{"formula": "cubic TiTa3", "sg": "Fm-3m", "xc": "HSE06", "computed band gap [eV]": 0.00}
{"formula": "hexagonal UCoAl", "sg": "P-62m", "case": "+2.25% biaxial strain in the (0001) plane, other dimensions held", "xc": "PBEsol", "computed band gap [eV]": 0.00, "measured": "unstrained UCoAl (ZrNiAl type, P-62m): band gap = 0 eV (a metal, no gap)"}
{"formula": "orthorhombic Ba3Dy2P4S16", "sg": "Pbcn", "case": "on the r2SCAN structure", "xc": "HISS", "remark": "4f levels left out", "computed band gap [eV]": 3.85}
{"formula": "LaZrO2N", "sg": "Pnma", "xc": "GW (G0W0@r²SCAN)", "computed band gap [eV]": 3.07, "measured": "band gap = 2.8 eV"}